- α-Ti [P63/mmc], +1% uniaxial strain along [11-20]: r2SCAN volume per atom 17.4 Å³ per atom [lab value: unstrained Ti (P63/mmc): volume = 17.66 Å³/atom (diffraction)]
- orthorhombic Ba₂CaSb₂ [Ibam]: r2SCAN+rVV10 volume per atom 41.6 Å³ per atom
- monoclinic CuTa₁₂Mo₁₁O₄₈ [C2]: PBE0 volume per atom 11.8 Å³ per atom
- Pd2HfIn [Fm-3m]: r2SCAN+D4 volume per atom 17.4 Å³ per atom
- Cu2InAlS4 [I-42m], -1.5% uniaxial strain along [001]: PBEsol volume per atom 19.2 Å³ per atom
- orthorhombic ScCo [Cmcm]: PBEsol volume per atom 15.8 Å³ per atom [lab value: ScCo (Pm-3m): volume = 15.55 Å³/atom (diffraction)]
- Li6YLuAs4 [C2/m], +3% biaxial strain in the (100) plane: HSE06 volume per atom 17.9 Å³ per atom
- trigonal Nb₄VN₆ [P3̄1m]: r2SCAN volume per atom 10.8 Å³ per atom
- brookite titanium dioxide: r2SCAN volume per atom 10.7 Å³ per atom [lab value: volume = 10.72 Å³/atom (diffraction)]
- HfSnS2Te2 [P-3m1], +1% biaxial strain in the (0001) plane: rev-vdW-DF2 volume per atom 26.4 Å³ per atom
- C14 Laves phase URe₂, under uniaxial strain of +2% in the [0001] direction: r2SCAN volume per atom 18.0 Å³ per atom [lab value: unstrained URe2 (P63/mmc): volume = 18.24 Å³/atom (diffraction)]
- monoclinic Li₅AsO₅ [C2/m]: LDA volume per atom 8.6 Å³ per atom